First-principles data

## rocksalt NbC (Fm-3m), +1.6% (111) biaxial strain
AM05 results
atomic volume: 11 Å^3/atom
measured: unstrained NbC (Fm-3m): volume 11.16 Å³/atom (diffraction)

## Mg2GeO4 (P4122)
HSE results
atomic volume: 10 Å^3/atom
measured: Mg2GeO4 (Fd-3m): volume 10.01 Å³/atom (diffraction)